{"formula": "Zr4RuPd", "sg": "P4/mmm", "xc": "DFT-PBEsol", "remark": "without LO-TO splitting", "highest phonon wavenumber at q = 0 (without LO–TO splitting) [cm^-1]": 234}
{"formula": "In7AlSb8 (indium aluminum antimonide)", "sg": "F-43m, cubic", "xc": "r2SCAN+rVV10", "remark": "without LO-TO splitting", "highest phonon wavenumber at q = 0 (without LO–TO splitting) [cm^-1]": 289}
{"formula": "bismuthinite (bismuth sulphide)", "sg": "Pnma, orthorhombic", "xc": "r2SCAN+rVV10, harmonic", "remark": "without LO-TO splitting", "highest phonon wavenumber at q = 0 (without LO–TO splitting) [cm^-1]": 305}
{"formula": "double perovskite Ba2CdO6W", "sg": "Fm-3m, cubic", "observed": "highest zone-centre phonon 845 cm⁻¹ (powder, Raman)", "xc": "DFT-r2SCAN", "remark": "without LO-TO splitting", "highest phonon wavenumber at q = 0 (without LO–TO splitting) [cm^-1]": 842}